Computed values

According to r²SCAN, Cr3MnAl2 (P4mm) has a mass per unit volume of 5.37 g cm⁻³. According to PBEsol, TiAlC (P4/nmm) has a wavenumber of the lowest-lying optical phonon at the Brillouin zone centre (negative if imaginary) of 154.3 cm-1. According to r²SCAN, ordered Pd₂Ge₀.₅Si₀.₅ (No. 123) has a D(E) averaged from about 0.2 eV below to about 0.2 eV above EF of 0.318 states/eV per atom, an orientationally averaged unscreened plasma frequency of 6.837 eV, an ab-plane unscreened plasma frequency of 5.766 eV, an unscreened plasma frequency along c of 8.588 eV, a direction-averaged ρλ of 10.97 10⁻¹⁶ Ω m² and an in-plane ρλ product of 15.62 10⁻¹⁶ Ω m². According to PBEsol, NbSe (P63/mmc) has a D(E) averaged from about 0.2 eV below to about 0.2 eV above EF of 0.732 states/eV per atom and a mean Fermi speed of 4.984 10⁵ m/s. At the r²SCAN level, MgAlAsO (No. 29) shows a hole effective mass mh* harmonically averaged over directions of 0.960 m0 and a highest zone-center phonon frequency of the computed cell of 609.5 cm-1. At the r²SCAN + spin-orbit coupling level, MnPt3Zn4 (I4/mmm) shows a MAE per unit volume of -2.82 MJ/m³, a magnetic anisotropy ΔE of -2.0 meV per magnetic atom and a spin magnetization of 0.39 T. At the r²SCAN+rVV10 level, C₁₀H₁₅NO₂S (No. 4) shows an E above hull of 166 meV atom⁻¹, a crystal binding energy relative to isolated atoms of 4.54 eV atom⁻¹ and a mass per unit volume of 1.42 g cm⁻³. According to r²SCAN, Zr(AsO₄)F (No. 12) (for T = 300 K) has a frequency at 50% cumulative lattice thermal conductivity for 100 nm grains of 83 cm-1 and a frequency at 90% cumulative lattice thermal conductivity for 100 nm grains of 291 cm-1. At the r²SCAN level, Y₃PtIn₃Si₂ (No. 189) shows an interband part of Im ε(ω) at a photon energy of 0.5 eV of 23, an interband part of Im ε(ω) at a photon energy of 0.75 eV of 12, an interband part of Im ε(ω) at a photon energy of 1 eV of 13, an interband part of Im ε(ω) at a photon energy of 1.25 eV of 21, an interband part of Im ε(ω) at a photon energy of 1.5 eV of 20 and an interband part of Im ε(ω) at a photon energy of 2 eV of 21. At the HSE06 level, Mg2C (Fm-3m) (-1% uniaxial strain along [111]) shows a calculated lowest direct bandgap of 2.362 eV, a total energy per atom referenced to zero strain of 0.657 meV atom⁻¹ and a uniaxial tensile stress (negative in compression) of -1.627 GPa. According to r²SCAN, strontium stannate (SrSnO₃) (No. 148) has an electron band mass of 0.38 m0. At the r²SCAN0 level, half-Heusler MnPtSn (F-43m) shows a unit cell dimension a of 6.237 Å. As measured, MnPtSn (F-43m) has a = 6.264 Å (diffraction). According to r²SCAN, C15 Laves phase CeRh₂ has a shear modulus μ of 50.5 GPa, a Young modulus of 136 GPa, a lateral contraction ratio ν of 0.35, a mass per unit volume of 10.6 g cm⁻³, a B of 146 GPa and an elastic anisotropy index Aᵁ of 0.85. As measured, CeRh2 (Fd-3m) has a bulk modulus of 70 GPa (MgCu2 type). According to r²SCAN+U, BeVF4 (Cmcm) has an electron DOS effective mass of 3.0 m0, an effective density of states at the conduction band edge at 300 K of 1.3e+20 per cm³, a splitting between the lowest CB and the next like-spin CB of 0.00 eV, an effective mass (holes) of 43 m0, a valence band DOS mass of 22 m0 and a hole effective density of states (Nv) at 300 K of 2.7e+21 per cm³. According to HSE06, the (010) face of In₂TeMoO₈ (No. 65) (10.4 Å thin film) (remark: doubtful: it includes the strain energy of another functional's geometry) has a surface energy γ of 0.44 J m-2. At the r²SCAN+rVV10 shifted to the HSE06 gap level, Tl₄HgF₄ (No. 87) shows a zero-frequency electronic refractive index of 2.27, an optical dielectric constant of 5.16, a refractive index at a wavelength of 589 nm of 2.43, a long-wavelength birefringence of 0.046, a Δn(589 nm) of 0.072 and a direct absorption onset at α = 1 μm⁻¹ of 3.27 eV. At the r²SCAN level, Ta₅Nb₄ (No. 139) (+1.5% uniaxial deformation along [001]) shows a cell volume per atom of 18.1 A^3/atom. According to r²SCAN, La₂YInC (No. 123) has a principal component of the electric field gradient at the indium site of -2.35 ×10²¹ V/m², an electric field gradient asymmetry η at the indium nucleus of 0.00, an In quadrupolar coupling constant CQ (absolute value) of 44.0 MHz, a highest pure quadrupole resonance frequency of indium of 7.33 MHz, a principal component of the electric field gradient at the carbon site of 0.19 ×10²¹ V/m² and an electric field gradient asymmetry η at the carbon nucleus of 0.00. At the r²SCAN+rVV10 level, Cd3I5 (C2/m) shows a cell volume per atom of 37.4 A^3/atom. At the r²SCAN+rVV10 level, Pnma GeSe(100) on P63mc BeO(10-10) shows a work of separation per unit area of 0.40 J m-2, a shortest interatomic distance across the interface of 2.88 Å and an interface dipole potential step ΔV of -0.12 eV. According to r²SCAN, Zr₆RuSb₂ (No. 189) has a λep of 0.95, a proportion of the total e-ph coupling strength λ carried by the three lowest-lying branches of 44 %, a critical temperature for superconductivity of 7.0 K, a superconducting critical temperature Tc (anisotropic calculation) of 7.3 K, a Tc (McMillan) of 7.2 K and a Tc (Allen-Dynes) of 7.6 K. According to r²SCAN+U, Fe10O11 (P-1) has a vibrational Helmholtz free energy at 50 K of 56 meV atom⁻¹, a vibrational Helmholtz free energy at 100 K of 54 meV atom⁻¹, a vibrational Helmholtz free energy at 200 K of 45 meV atom⁻¹, a vibrational Helmholtz free energy at 298 K of 28 meV atom⁻¹, a vibrational Helmholtz free energy at 600 K of -64 meV atom⁻¹ and a vibrational Helmholtz free energy at 1000 K of -243 meV atom⁻¹. According to r²SCAN, TaMo₅ (No. 65) has a cell volume per atom of 16.0 A^3/atom. At the HSE06 + spin-orbit coupling level, conduction-band electrons in lithium ethanethiolate (C₂H₅LiS) (No. 14) shows a (PF/τ)_max (300 K) of 3.9 ×10¹⁰ W/(m K² s), a (PF/τ)_max (600 K) of 10 ×10¹⁰ W/(m K² s) and a (PF/τ)_max (900 K) of 17 ×10¹⁰ W/(m K² s).